DFT results

| Formula | Symmetry | Functional | Result | experiment |
|---|---|---|---|---|
| V2TiO4 | Fd-3m, #227 | r2SCAN+U | crystallographic density D_x 4.59 g/cm^3; E_hull (compound itself excluded from the hull) -3 meV atom⁻¹ | - |
| AgCuPd2F8 | C2/m | r2SCAN+U | V_zz(Ag) 3.89 ×10²¹ V/m²; EFG asymmetry parameter η at the Ag site 0.29; V_zz(Cu) 26.9 ×10²¹ V/m²; EFG asymmetry parameter η at the Cu site 0.15; magnitude of the Cu quadrupole coupling constant 143 MHz; highest zero-field quadrupole resonance frequency of the Cu nuclei 71.9 MHz | - |
| La2IrCuGe4 | Amm2 | DFT-r2SCAN | avg. Bader charge (La) 1.55 e; avg. Bader charge (Ir) -1.25 e; avg. Bader charge (Cu) -0.34 e; avg. Bader charge (Ge) -0.38 e | - |
| Al2Mg2NaSbTe4 | C2, #5 | DFT-HSE06 | computed band gap 2.8 eV | - |
| CaNiIrGa2 | I-4m2 | DFT-r2SCAN | ratio of absorption cross-section to particle volume for a small sphere suspended in water at wavelengths of 400 to 700 nm 20 μm²/μm³; ratio of absorption cross-section to particle volume for a small sphere suspended in water at wavelengths of 700 to 1350 nm 6.7 μm²/μm³ | - |
| InRhNbLi | F-43m, #216 | MACE-MPA-0 (machine-learned potential) | G_H 75.51 GPa; VRH Young's modulus 194.6 GPa; elastic stiffness coefficient c11 225.7 GPa; elastic stiffness coefficient c12 117.6 GPa; elastic stiffness coefficient c44 94.46 GPa; Poisson's ratio from the Hill-averaged bulk and shear moduli 0.289 | - |
| HfN | P63/mmc, #194 | MS-PBEl | cell volume per atom 12 Å³ per atom | HfN (Fm-3m): volume = 11.53 Å³/atom (diffraction) |
| LaMnPoO6 | C2/c | r2SCAN+U | distance to the convex hull 101 meV atom⁻¹; crystallographic density D_x 6.42 g/cm^3; formation energy per atom including spin-orbit coupling -1.947 eV per atom | - |